Formula, Symmetry, Functional, Result, experimental value
LaMg10Ag2, Fmmm, DFT-r2SCAN, resistivity times mean free path along worst axis 20.1 ×10⁻¹⁶ Ω m², -
trigonal Li2ZrF6(10-11)/orthorhombic BiVO4(001) heterointerface, -, r2SCAN+rVV10 with HSE06 band edges, valence offset (film less substrate) -2.80 eV; conduction offset (film less substrate) 2.64 eV, -
alpha-PbO2-type GeO2, No. 60, WC, calculated smallest direct gap 2.009 eV, "GeO2 (rutile, P42/mnm): band gap 4.68 eV (10 K, optical absorption)"
Cu(001) deposited on CdF2(111) (fluorite type), -, r2SCAN+rVV10, spacing 1.98 Å, -